| Compound | Symmetry | Functional | Remark | ΔEf [eV per atom] | measured |
|---|---|---|---|---|---|
| PtAsP | P21/c, no. 14 | r²SCAN | - | -0.64 | - |
| Ti3Ir2NiAl3 | P-62m, no. 189 | HSE | doubtful: it includes the strain energy of another functional's geometry | -0.93 | - |
| marcasite RuP2 | - | r²SCAN | - | -0.69 | - |
| ZnAg3 | Pm-3m | GGA-PBEsol | - | -0.04 | - |
| NbSn2PtSe8 | P2/m, no. 10 | HSE06+D3(BJ) | doubtful: it includes the strain energy of another functional's geometry | -0.47 | - |
| CaCu2O4 | I41/a, no. 88 | r²SCAN+U | - | -1.48 | - |
| Ru4NiRh3Co6 | Pm | GGA-PBEsol | - | 0.12 | - |
| CaGa | Cmcm, no. 63 | r²SCAN | - | -0.54 | - |
| TaMnGe | P-62m, no. 189 | r²SCAN | - | -0.34 | - |
| CrO(OH) | Pmn21, no. 31 | r²SCAN+U | - | -1.92 | CrO(OH) (phase not stated): formation enthalpy -1.94 eV/atom (298 K) |
| Sn2S3 | P21/m | r²SCAN+rVV10 | - | -0.45 | Sn2S3 (Pnma): formation enthalpy -254.5 kJ/mol (powder, 298 K, Knudsen effusion mass loss) |
| Ni2CoAl3 | P4/mmm, no. 123 | GGA-PBEsol | - | -0.66 | - |
| Ba2Mg12Ge7 | P-3, no. 147 | r²SCAN | - | -0.43 | - |
| LaIr3 | R-3m, no. 166 | optB86b-vdW | - | -0.53 | - |
| Nb6MoRu | Pm-3 | r²SCAN | - | -0.09 | - |
| TiSn24Ge7O40 | P1 | HSEsol | - | -1.45 | - |